Task: estimate the r²SCAN result for C13H10N2O6 (P-1).
Answer: r2SCAN gap without the coupling 2.42 eV

Q: What does r²SCAN give for In2CaO4 (Fd-3m)?
A: The r2SCAN gap without the coupling is 2.64 eV.
In experiments on In2CaO4 (orthorhombic, Pnma), the band gap is 3.88 eV (powder, diffuse reflectance).

Task: estimate the r²SCAN result for Al2Te4O11 (P2_1/c).
Answer: r2SCAN gap without the coupling 3.22 eV

Task: estimate the r²SCAN result for C15H12N4O4S (P-1).
Answer: r2SCAN gap without the coupling 2.11 eV

Q: What does r²SCAN give for ZnSi64 (P-43m)?
A: The r2SCAN gap without the coupling is 0.06 eV.

Q: What does r²SCAN give for ZnCd2Rb3F9 (P-3m1)?
A: The r2SCAN gap without the coupling is 4.06 eV.

Task: estimate the r²SCAN result for C14H18BrNOS (P2_1).
Answer: r2SCAN gap without the coupling 3.79 eV

Q: What does r²SCAN give for SiO2 (Ia-3d)?
A: The r2SCAN gap without the coupling is 6.39 eV.
As measured, SiO2 (quartz, P3121) has a band gap of 9.0 eV (approximate).

Q: What does r²SCAN give for NbTaMgO6 (P-31c)?
A: The r2SCAN gap without the coupling is 3.77 eV.

Q: What does r²SCAN give for CsYBeTe3 (Cmcm)?
A: The r2SCAN gap without the coupling is 1.66 eV.

Task: estimate the r²SCAN result for Ba6AsP3 (R3).
Answer: r2SCAN gap without the coupling 1.15 eV

Task: estimate the r²SCAN result for InCd2AgS4 (Cm).
Answer: r2SCAN gap without the coupling 0.61 eV

Q: What does r²SCAN give for AgZrVO5 (C2/c)?
A: The r2SCAN gap without the coupling is 2.27 eV.